r2SCAN+rVV10 run on tetragonal Ba2TaS4 (I4/mmm, #139) finished: largest atom-resolved magnetic moment = 0.26 μ_B, net magnetization = 0.00 T, unsigned degree of spin polarisation at EF = 0.00 %, energy of the lowest non-ferromagnetic order relative to the ferromagnetic state = -23 meV per magnetic atom
DFT (r2SCAN) run on tetragonal Mg2NiF6 (P42/mnm, #136) finished: largest atom-resolved magnetic moment = 1.73 μ_B, net magnetization = 0.00 T, energy of the lowest non-ferromagnetic order relative to the ferromagnetic state = -1 meV per magnetic atom
r2SCAN+U run on PbCuF6 (P-1) finished: largest atom-resolved magnetic moment = 0.82 μ_B, net magnetization = 0.00 T, energy of the lowest non-ferromagnetic order relative to the ferromagnetic state = -1 meV per magnetic atom
DFT (r2SCAN) run on tetragonal Ba2Sr2MnFeWSbO12 (P42, #77) finished: largest atom-resolved magnetic moment = 3.97 μ_B, net magnetization = 0.00 T, energy of the lowest non-ferromagnetic order relative to the ferromagnetic state = -144 meV per magnetic atom
r2SCAN+U run on hexagonal Cu5MnRh6O13 (P-6m2, #187) (remark: the magnetic order is undecided) finished: largest atom-resolved magnetic moment = 2.97 μ_B, net magnetization = 0.00 T
DFT (r2SCAN) run on hexagonal MnCu4In (P63mc, #186) finished: largest atom-resolved magnetic moment = 4.20 μ_B, net magnetization = 0.60 T, unsigned degree of spin polarisation at EF = 33 %, energy of the lowest non-ferromagnetic order relative to the ferromagnetic state = 50 meV per magnetic atom [observed: ordered moment 4.5 μB (for Mn, at 22 K, by neutron diffraction)]
DFT (r2SCAN) run on rhombohedral Co2Ni2Ge (R-3m, #166) finished: largest atom-resolved magnetic moment = 1.94 μ_B, net magnetization = 0.00 T, unsigned degree of spin polarisation at EF = 0.00 %, energy of the lowest non-ferromagnetic order relative to the ferromagnetic state = -25 meV per magnetic atom
DFT (r2SCAN) run on spiroffite (Mn2Te3O8) finished: largest atom-resolved magnetic moment = 4.10 μ_B, net magnetization = 0.00 T, energy of the lowest non-ferromagnetic order relative to the ferromagnetic state = -21 meV per magnetic atom
r2SCAN+U+rVV10 run on orthorhombic MnRhO2(SeO3) (Pna21, #33) finished: largest atom-resolved magnetic moment = 3.48 μ_B, net magnetization = 0.54 T, energy of the lowest non-ferromagnetic order relative to the ferromagnetic state = 1 meV per magnetic atom
DFT (PBEsol) run on tetragonal VNi8 (I4/mmm, #139) (remark: the magnetic order is undecided) finished: largest atom-resolved magnetic moment = 0.23 μ_B, net magnetization = 0.16 T, unsigned degree of spin polarisation at EF = 42 %, energy of the lowest non-ferromagnetic order relative to the ferromagnetic state = 1 meV per magnetic atom
DFT (r2SCAN) run on tetragonal ZrCo4B4 (P42/n, #86) finished: largest atom-resolved magnetic moment = 0.70 μ_B, net magnetization = 0.00 T, unsigned degree of spin polarisation at EF = 0.00 %, energy of the lowest non-ferromagnetic order relative to the ferromagnetic state = -26 meV per magnetic atom
r2SCAN+U run on brownmillerite Sr2Co2O5 (Pnma, #62) finished: largest atom-resolved magnetic moment = 2.83 μ_B, net magnetization = 0.00 T, energy of the lowest non-ferromagnetic order relative to the ferromagnetic state = -170 meV per magnetic atom [observed: SrCoO2.5 (Ima2): ordered moment 3.12 μB (for Co, give or take 0.13, the larger of two, on the octahedral site, at 10 K, by neutron diffraction, on a powder)]
DFT (r2SCAN) run on FeB (Cmcm) finished: largest atom-resolved magnetic moment = 2.00 μ_B, net magnetization = 1.39 T, unsigned degree of spin polarisation at EF = 48 %, energy of the lowest non-ferromagnetic order relative to the ferromagnetic state = 40 meV per magnetic atom [observed: FeB (FeB type, Pnma): saturation moment per atom 0.56 μB (bulk magnetic measurements); FeB (Pnma): ordered moment 1.1 μB (for Fe, 4 K, magnetisation)]
DFT (r2SCAN) run on orthorhombic Ti11CrAl4 (Amm2, #38) finished: largest atom-resolved magnetic moment = 3.13 μ_B, net magnetization = 0.00 T, unsigned degree of spin polarisation at EF = 0.00 %, energy of the lowest non-ferromagnetic order relative to the ferromagnetic state = -80.3 meV per magnetic atom
DFT (r2SCAN) run on cubic Rb2LuIrO6 (Fm-3m, #225) finished: largest atom-resolved magnetic moment = 0.64 μ_B, net magnetization = 0.00 T, unsigned degree of spin polarisation at EF = 0.00 %, energy of the lowest non-ferromagnetic order relative to the ferromagnetic state = -38 meV per magnetic atom
DFT (r2SCAN) run on monoclinic K3NaNp2O6 (C2/m, #12) finished: largest atom-resolved magnetic moment = 2.62 μ_B, net magnetization = 0.00 T
DFT (r2SCAN) run on Co2HfGe (P63/mmc) finished: largest atom-resolved magnetic moment = 1.21 μ_B, net magnetization = 0.00 T, unsigned degree of spin polarisation at EF = 0.00 %, energy of the lowest non-ferromagnetic order relative to the ferromagnetic state = -44 meV per magnetic atom
DFT (r2SCAN) run on gamma-TiAl (P4/mmm) (remark: the magnetic order is undecided) finished: largest atom-resolved magnetic moment = 0.36 μ_B, net magnetization = 0.00 T, unsigned degree of spin polarisation at EF = 0.00 %, energy of the lowest non-ferromagnetic order relative to the ferromagnetic state = -1 meV per magnetic atom
DFT (r2SCAN) run on PbCu2FeTe4 (I-42m) finished: largest atom-resolved magnetic moment = 3.34 μ_B, net magnetization = 0.00 T, unsigned degree of spin polarisation at EF = 0.00 %, energy of the lowest non-ferromagnetic order relative to the ferromagnetic state = -17 meV per magnetic atom
DFT (r2SCAN) run on orthorhombic VCr2Cu (Cmme, #67) finished: largest atom-resolved magnetic moment = 2.46 μ_B, net magnetization = 0.00 T, unsigned degree of spin polarisation at EF = 0.00 %
DFT (r2SCAN) run on monoclinic CsNb4O10 (Cm, #8) (remark: the magnetic order is undecided) finished: largest atom-resolved magnetic moment = 0.13 μ_B, net magnetization = 0.02 T, unsigned degree of spin polarisation at EF = 62 %
r2SCAN+rVV10 run on tetragonal Y2Sc2ZrP3 (I-4m2, #119) finished: largest atom-resolved magnetic moment = 0.44 μ_B, net magnetization = 0.00 T, unsigned degree of spin polarisation at EF = 0.00 %, energy of the lowest non-ferromagnetic order relative to the ferromagnetic state = -16 meV per magnetic atom
DFT (PBEsol) run on Ba8Sc2Cr4Hf5V2As2O20 (P4/mmm) (remark: the magnetic order is undecided) finished: largest atom-resolved magnetic moment = 0.95 μ_B, net magnetization = 0.07 T, unsigned degree of spin polarisation at EF = 48 %
r2SCAN+U run on orthorhombic Ni2MoO6 (C222, #21) finished: largest atom-resolved magnetic moment = 1.70 μ_B, net magnetization = 0.00 T, energy of the lowest non-ferromagnetic order relative to the ferromagnetic state = -25 meV per magnetic atom